Simulation summary

Formula  Space group  Case  Method  Remark  Result  measured
BeO  P42/mnm  +1.2% biaxial strain in the (100) plane  RS-DDH  -  calculated smallest direct gap 10.42 eV  unstrained BeO (wurtzite, P63mc): band gap = 10.5 eV (approximate value)
O1-nickel dioxide  -  -  HSE06 hybrid DFT  -  calculated smallest direct gap 2.724 eV  -
ClPSe  P2_1/m  -  HSEsol  -  calculated smallest direct gap 0.982 eV; median energy of the optical transitions 4.181 eV  -
CaCl2Cs2I2  I4/mmm  -  HSE06 hybrid DFT  -  calculated smallest direct gap 5.410 eV  -
As3Ga3InP  R3m  +3% axial strain in the [1-100] direction  HSE06 hybrid DFT  -  calculated smallest direct gap 0.671 eV  -
GaAl3BN5  R3m  -  HSEsol  -  calculated smallest direct gap 4.582 eV  -
cadmoselite (cadmium selenide)  -  +2.4% axial strain in the [1-100] direction  DFT-LDA  -  calculated smallest direct gap 0.255 eV  unstrained CdSe (hexagonal, P63mc): band gap = 1.7 eV
tetragonal CHN  -  at 4.5 GPa  HSE06+D3  -  calculated smallest direct gap 7.575 eV  -
hexagonal gallium(II) telluride  -  at 6 GPa  HSE06+D3(BJ)  doubtful  calculated smallest direct gap 1.817 eV  GaTe (P63/mmc): smallest direct gap = 1.45 eV (film, optical transmission)
ScNiSb (scandium nickel antimonide)  F-43m  at the lattice parameters of LuNiSb  r2SCANh  -  calculated smallest direct gap 1.539 eV; largest spin moment on one atom 0.000 μB  -
I4InLiO12  P-1  isolated sheet, 1-layer slab  HSE06+D3  -  calculated smallest direct gap 4.891 eV  bulk I4InLiO12 (P-1): band gap = 4.27 eV (optical diffuse reflectance)
molybdic oxide-II  -  shear strain of +3% between the [100] and [010] directions  HSE06 hybrid DFT  -  calculated smallest direct gap 4.129 eV; median energy of the optical transitions 7.119 eV  MoO3 (orthorhombic alpha-MoO3, Pnma): smallest direct gap = 3.2 eV (nanostructure, diffuse reflectance spectroscopy)
AlB3P4  R3m  -  HSE06 hybrid DFT  -  calculated smallest direct gap 2.104 eV  -
Mg3S2Se (0 1 0)  Cc  18.3 Å thin film  HSE06 hybrid DFT  -  calculated smallest direct gap 4.018 eV  -
Pb4Sn2Se5Te  P3m1  +2.4% shear strain between [1-100] and [11-20]  HISS  -  calculated smallest direct gap 0.415 eV  -
ScGaZnO4 (scandium gallium zinc oxide)  R3m  -  HSE06 hybrid DFT  -  calculated smallest direct gap 4.213 eV  -